Ta2FeCAs (Cmcm) by r²SCAN -> heat of formation -0.41 eV/atom
Sb₂HCl₅ (No. 6) by r²SCAN+D4 -> heat of formation -0.84 eV/atom
FeF₃ (No. 155) by r²SCAN+U -> heat of formation -2.52 eV/atom [lab value: FeF3 (trigonal, R-3c): formation enthalpy -1042 kJ/mol]
TlI3 (C2/m) by r²SCAN+rVV10 -> heat of formation -0.34 eV/atom
NaZr₂NbN₄ (No. 65) by HSE -> heat of formation -1.36 eV/atom
LiThPt (P-62m) by r²SCAN -> heat of formation -0.85 eV/atom
Ni₄Al₃Si₅ (No. 215) by r²SCAN -> heat of formation -0.51 eV/atom
ZnScInS₄ (No. 74) by r²SCAN -> heat of formation -1.32 eV/atom
Cs₂LiVO₄ (No. 36) by r²SCAN -> heat of formation -2.45 eV/atom
MgMn₆Ga₂Ge₄ (No. 191) by r²SCAN -> heat of formation -0.14 eV/atom
LiAlSiO₄ (No. 82) by HSE -> heat of formation -2.88 eV/atom [lab value: LiAlSiO4 (eucryptite): formation enthalpy -507.1 kcal/mol (298 K)]
alpha-La₃Al₁₁ by GGA-PBE -> heat of formation -0.39 eV/atom [lab value: formation enthalpy -574 kJ/mol (powder, direct calorimetry)]
TeO2 (Ia-3) by r²SCAN -> heat of formation -0.99 eV/atom [lab value: TeO2 (P41212): formation enthalpy -77.69 kcal/mol (298 K)]
Rb2Na3Nb5O15 (R3c) by r²SCAN+rVV10 -> heat of formation -2.75 eV/atom
Li2PbSe2 (P-3m1) by r²SCAN+rVV10 -> heat of formation -1.09 eV/atom
SrLaMn₂O₆ (No. 155) by r²SCAN -> heat of formation -2.84 eV/atom